Within r2SCAN, Ba₂CRu₂Si₂ [C2/m] is found to have a unscreened plasma energy of free electrons of 3.27 eV, a least unscreened plasma energy over polarisations of 2.15 eV, a lowest plasmon of 11.63 eV, a sunlight absorbed by an opaque piece of 57 %, a daylight through a 10 nm film of 38 % and a width of hyperbolic range of 0.00 eV. Within r2SCAN, C₆Cs₂FeKN₆ [P2₁/c] is found to have a volume of 21.7 Å³ per atom. In the lab, it shows a volume of 20.92 Å³/atom (diffraction). Cr₆Mn₄Si₂Te₁₅ [P31m] was studied in r2SCAN+rVV10, where its net magnetic moment equals 0.81 μB per atom. Within r2SCAN+rVV10, Cs₂EuI₄ [I4/mmm] is found to have a magnetisation of 0.22 T.